{"formula": "pyrochlore lutetium stannate", "case": "(331) surface", "xc": "DFT-r2SCAN", "remark": "may be polar", "specific surface energy [J m⁻²]": 1.5}
{"formula": "Al1 Co2 Fe1", "sg": "Fm-3m", "xc": "DFT-r2SCAN", "electronic DOS at the Fermi energy [per eV per atom]": 0.23}
{"formula": "Ba1 Si4 Sr1", "sg": "F-43m", "xc": "DFT-HSE06", "wavenumber of the lowest-lying optical phonon at the Brillouin zone centre (negative if imaginary) [cm⁻¹]": 94.48}
{"formula": "Mo1 Ni2 P4 W1", "sg": "P-6m2", "xc": "DFT-HSE06", "calculated energy gap [eV]": 0.0}
{"formula": "YSiTe3", "sg": "P-31m", "xc": "HSE06+SOC", "S_undoped(600 K) with DOS scattering [μV K⁻¹]": -158, "S_undoped(900 K) with DOS scattering [μV K⁻¹]": -160}
{"formula": "Bi1 S3 Y1", "sg": "P2_1/m", "xc": "HSE06+SOC", "S_undoped(900 K) with DOS scattering [μV K⁻¹]": 574}
{"formula": "Mn8 Pd1", "sg": "I4/mmm", "xc": "PET-OMat-S (machine-learned potential)", "heat of formation [eV per atom]": 0.1}
{"formula": "indium(II) selenide", "sg": "C2/m", "case": "(100) in-plane biaxial strain of -1.5%", "xc": "HSE06+D3", "wavenumber of the lowest-lying optical phonon at the Brillouin zone centre (negative if imaginary) [cm⁻¹]": 66.65}
{"formula": "Ba4 Se1 Te3", "sg": "Pmmm", "xc": "PET-MAD-S 1.6 (machine-learned potential)", "wavenumber of the lowest-lying optical phonon at the Brillouin zone centre (negative if imaginary) [cm⁻¹]": 43.79}
{"formula": "Pt3 Zn2 Zr1", "sg": "P-3m1", "xc": "DFT-r2SCAN", "average Bader charge of Zr [e]": 1.89, "average Bader charge of Pt [e]": -1.01, "average Bader charge of Zn [e]": 0.57}
{"formula": "Pt9 V2 Zn1", "sg": "P4/mmm", "xc": "DFT-r2SCAN", "density of states at the Fermi energy including spin-orbit interaction [per eV per atom]": 0.71, "cohesion energy calculated with SO coupling [eV per atom]": 5.24}
{"formula": "C6H6BrN", "sg": "P21/m", "xc": "rVV10", "remark": "doubtful", "m_e* [mₑ]": 3.19}
{"formula": "B2 Hf1 Ta1", "sg": "Amm2", "case": "(001) surface", "xc": "DFT-r2SCAN", "specific surface energy [J m⁻²]": 2.8}
{"formula": "CsCl-type TmAu", "sg": "Pm-3m", "xc": "HSEsol", "volume [Å^3/atom]": 21, "experimental value": "volume = 21.80 Å³/atom (diffraction)"}
{"formula": "Nb5GaP2", "sg": "I4/mcm", "xc": "DFT-r2SCAN", "remark": "metallic, and in good metals electrons carry most of the heat", "B/G": 1.71, "P-wave velocity V_P [km/s]": 6.68, "transverse speed of sound [km/s]": 3.83, "mean sound speed [km/s]": 4.26, "T_D [K]": 503, "κ_ph,min [W/(m·K)]": 1.3}
{"formula": "MgHgBr4", "sg": "R-3m", "xc": "DFT-HSE06", "calculated E_g^dir [eV]": 3.24, "calculated electronic band gap E_g with SOC included [eV]": 3.09, "calculated smallest direct gap including spin–orbit coupling (SOC) [eV]": 3.09}
{"formula": "C1 Ta1 V1", "sg": "P2/m", "case": "(101) surface", "xc": "r2SCAN+rVV10", "specific surface energy [J m⁻²]": 3.3}
{"formula": "δ-gallium(II) selenide", "sg": "P6_3mc", "xc": "r2SCAN+rVV10", "volume [Å^3/atom]": 25, "experimental value": "volume = 24.41 Å³/atom (diffraction)"}
{"formula": "zirconium silicon sulfide", "sg": "P4/nmm", "case": "biaxially strained by -3% in the (110) plane, cell otherwise fixed", "xc": "PET-OMat-S+D3(BJ) (machine-learned potential)", "wavenumber of the lowest-lying optical phonon at the Brillouin zone centre (negative if imaginary) [cm⁻¹]": 140.5}
{"formula": "Zr3Ni2AuZn3", "sg": "P-62m", "xc": "DFT-r2SCAN", "heat of formation [eV per atom]": -0.5}
{"formula": "C4H14N2O10Te2V2", "sg": "P21/c", "xc": "r2SCAN+U+rVV10", "heat of formation [eV per atom]": -0.9}
{"formula": "Co3 V1", "sg": "I4/mmm", "xc": "RPA@PBEsol", "remark": "doubtful: it includes the strain energy of another functional's geometry", "heat of formation [eV per atom]": 0.0}
{"formula": "Pd8 V1", "sg": "I4/mmm", "case": "substitutional platinum impurity at the palladium site (next to 10 Pd and 2 V), on 1 of 24 sublattice sites", "xc": "DFT-HSE06", "density of states within about 0.4 eV of the Fermi energy [states/eV per atom]": 0.673}
{"formula": "Sr3B2N4", "sg": "Pm-3m", "xc": "r2SCAN+rVV10", "calculated density [g/cc]": 3.85, "decomposition energy (negative if stable) [meV atom⁻¹]": 7, "energy of cohesion [eV per atom]": 5.50, "experimental value": "Sr3B2N4 (α, cubic, Im-3m): density = 3.8 g/cm³ (calculated from X-ray cell)"}
{"formula": "beta-SbO2", "sg": "C2/c", "case": "C on O's site, site 8f at 0.19 0.45 0.68", "xc": "DD-RSH-CAM", "transition level ε(4+/3+) measured from the VBM [eV]": 0.76, "transition level ε(4+/3+) measured down from the CBM [eV]": 3.47, "transition level ε(3+/2+) measured from the VBM [eV]": 0.80, "transition level ε(3+/2+) measured down from the CBM [eV]": 3.44, "transition level ε(2+/0) measured from the VBM [eV]": 2.18, "transition level ε(2+/0) measured down from the CBM [eV]": 2.06}
{"formula": "Na2HfI6", "sg": "R-3", "case": "sheet, 2 layers", "xc": "PET-OMat-S+D3(BJ) (machine-learned potential)", "cleavage energy [J m⁻²]": 0.2}
{"formula": "amorphous Ge38In10Se52", "xc": "DFT-r2SCAN", "remark": "a learned potential made the glass", "static dielectric constant": 23.482}
{"formula": "Ga1 Mg2 Pd1", "sg": "P6_3/mmc", "xc": "DFT-r2SCAN", "ρλ along the worst axis [×10⁻¹⁶ Ω m²]": 29.5}
{"formula": "Au4InSb", "sg": "Cm", "xc": "DFT-HSE06", "calculated electronic band gap E_g with SOC included [eV]": 0.00}
{"formula": "amorphous Ta0.6Pr0.4O2.1 on 4H-SiC", "xc": "r2SCAN with hybrid band edges", "remark": "a learned potential made the glass; 4f levels left out", "hole barrier height [eV]": 2.444}
{"formula": "P4/nmm NaMgAs(001) on Fm-3m HfO2(111)", "xc": "r2SCAN+rVV10 with HSE06 band edges", "valence band lineup (NaMgAs measured from HfO2) [eV]": 4.55, "conduction band lineup (NaMgAs measured from HfO2) [eV]": 0.869}
{"formula": "P1 S1 U1", "sg": "P4/nmm", "case": "(001) surface, outermost layer S, subsurface U", "xc": "DFT-r2SCAN", "half the trace of the surface stress tensor (tensile positive) [N/m]": 2.3}